The first ionisation energy is 8.97 eV for iridium, 8.96 eV for platinum, 9.23 eV for gold, 10.44 eV for mercury, 6.11 eV for thallium, 7.42 eV for lead, 7.29 eV for bismuth, 8.42 eV for polonium, 9.32 eV for astatine and 10.75 eV for radon.